Computed values

[r²SCAN] NbPdAl2 [P4/mmm, #123]: Nb 4d orbital occupancy per atom = 4.4, centre of gravity of the occupied Nb 4d states with respect to the Fermi energy = -2.24 eV, Pd 4d orbital occupancy per atom = 9.4, centre of gravity of the occupied Pd 4d states with respect to the Fermi energy = -4.20 eV, Al 3p orbital occupancy per atom = 2.2, centre of gravity of the occupied Al 3p states with respect to the Fermi energy = -3.85 eV
[PET-OMAD-S+D3(BJ) (machine-learned potential)] C3H6N2S [P21/c]: volume = 8.6 Å³/atom; vs lab value: volume 9.55 Å³/atom (120 K, diffraction)
[r2SCAN0] stannite Cu2CdGeSe4 [I-42m], -4.5% biaxial strain in the (100) plane: computed lowest direct band-gap energy E_dir = 1.676 eV; vs lab value: unstrained Cu2CdGeSe4 (α, stannite type, I-42m): band gap 1.29 eV
[r²SCAN] Fe2Ni3 [C2/m, #12]: ρ = 8.65 g/cm³, ΔE vs. competing phases = 41 meV atom⁻¹, energy of cohesion = 4.72 eV per atom, electronic density of states at the Fermi level N(E_F) = 0.66 per eV per atom